First-principles data

Crystal	Symmetry	System	Functional	Remark	Result	measured
La2Ag4Ga3Al	P-4m2	-	r2SCAN	-	field gradient Vzz (La) 5.31 ×10²¹ V/m²; field gradient's asymmetry (La) 0.30; quadrupole coupling size (La) 26.5 MHz; highest NQR line (La) 5.62 MHz; field gradient Vzz (Al) -1.76 ×10²¹ V/m²; field gradient's asymmetry (Al) 0.00	-
InNaSi2O6 pyroxene	-	at 600 K	r2SCAN	-	median speed (heat carriers along the best direction) 2.7 km/s; median lifetime (heat carriers along the best direction) 0.56 ps	-
triclinic C6H8Cl6Cu2N4	P-1, triclinic	-2.4% biaxial strain in the (001) plane, other dimensions held	r2SCAN+D3(BJ)	not the ground state	largest spin moment on one atom 0.578 μB; energy relative to the unstrained cell 3.471 meV/atom; mean in-plane stress, positive in tension -1.933 GPa	-
quaternary Heusler CoFeMnSi	-	-	PBEsol	-	volume 10.6 Å³/atom	-
orthorhombic Mo3Ti	Immm, orthorhombic	-	r2SCAN	-	permittivity at 633 nm (ε1) -3.6; permittivity at 633 nm (ε2) 32	-
MgFe2O(PO4)2	Pnma	-	r2SCAN+U	-	hole mass (along b) 2.0 m_e; hole mass (along c) 21 m_e; hole mass (along a) 36 m_e	-
rhombohedral GaPt4MgSc2	R-3m, rhombohedral	-	r2SCAN	-	absorption of a small sphere in water (400 to 700 nm) 31 μm²/μm³; absorption of a small sphere in water (700 to 1350 nm) 2.3 μm²/μm³	-
(010) orthorhombic Al4NiCe surface	Cmcm, orthorhombic	terminated by 1.5 Al (out of 2 Al) over Al	r2SCAN	-	work function 4.21 eV	-
tetragonal Pd15CrSb4	P4/mmm, tetragonal	-	r2SCAN	-	mean Bader basin volume (Cr) 11.3 Å³; mean Bader basin volume (Pd) 16.0 Å³; mean Bader basin volume (Sb) 17.1 Å³	-
PbSbO2I	I4mm	-	HSE06	-	calculated smallest direct gap 2.465 eV	PbSbO2I (alloy, I4/mmm): band gap = 2.48 eV (UV/Vis diffuse reflectance)
cubic SnIrZrLi	F-43m, cubic	-	PET-OMat-S (machine-learned potential)	-	volume 17.1 Å³/atom	-
tetragonal NbLaO4	I41/a, tetragonal	-	r2SCAN	-	lattice constant a 5.406 Å; lattice constant c 11.62 Å; density 5.782 g/cm³; mean distance to the nearest neighbour 1.974 Å; shortest distance from O to its first shell of neighbours 1.867 Å; longest distance from O to its first shell of neighbours 1.867 Å	NbLaO4 (monoclinic, C2/c): density = 5.906 g/cm³ (powder, X-ray density, XRD unit cell)
Hf6ZnGa	P4/mmm	-	r2SCAN	-	elastic constant (C11) 176 GPa; elastic constant (C12) 78.9 GPa; elastic constant (C13) 79.8 GPa; elastic constant (C33) 174 GPa; elastic constant (C44) 72.7 GPa; elastic constant (C66) 72.2 GPa	-
tetragonal TlCl2	I41/a, tetragonal	-	r2SCAN+rVV10	-	elastic constant (C11) 27.8 GPa; elastic constant (C12) 19.0 GPa; elastic constant (C13) 15.2 GPa; elastic constant (C33) 25.0 GPa; elastic constant (C44) 5.4 GPa; elastic constant (C66) 7.4 GPa	-
orthorhombic CuTi3C	Cmcm, orthorhombic	-	r2SCAN	-	colour CIELAB (L*) 73; colour CIELAB (a*) 3; colour CIELAB (b*) 5; colour CIELAB (C*) 6	-
tetragonal GaZn2Pd4Ti	P4/mmm, tetragonal	-	r2SCAN	-	volume 14.4 Å³/atom	-
Pm3AuO6	P-1	-	r2SCAN	4f levels left out	energy above hull 0.0 meV/atom; density 8.20 g/cm³; formation energy with spin-orbit coupling -2.888 eV/atom	-
monoclinic CdCu2GeTe3S	Cm, monoclinic	-	r2SCANh	-	net magnetic moment 0.00 μB/atom	-
YMg2Pt	Cmcm	-	r2SCAN	-	resistivity times mean free path along worst axis 27.4 ×10⁻¹⁶ Ω m²	-
CuNiMnS4	Imma	-	r2SCAN	-	mean Bader charge (Cu) 0.62 e; mean Bader charge (Ni) 0.80 e; mean Bader charge (Mn) 1.32 e; mean Bader charge (S) -0.68 e	-
orthorhombic Ni5YSi3	Pnma, orthorhombic	-	r2SCAN	-	elastic constant (C11) 302 GPa; elastic constant (C12) 103 GPa; elastic constant (C13) 138 GPa; elastic constant (C22) 282 GPa; elastic constant (C23) 150 GPa; elastic constant (C33) 234 GPa	-
hexagonal Au5Eu	P6/mmm, hexagonal	-	r2SCAN	-	magnetisation 0.65 T; spin polarisation at Fermi level 31 %	saturation moment per atom = 1.167 μB (single crystal, 2 K, saturation magnetisation)
triclinic Ca5Ge3O11	P-1, triclinic	-	HSE06	-	calculated least direct gap 5.19 eV	-
monoclinic Hg3Rb2I8	Cm, monoclinic	-	r2SCAN+rVV10	-	energy above hull 2 meV/atom; cohesive energy 1.96 eV/atom; density 5.29 g/cm³; formation energy with spin-orbit coupling -0.764 eV/atom	-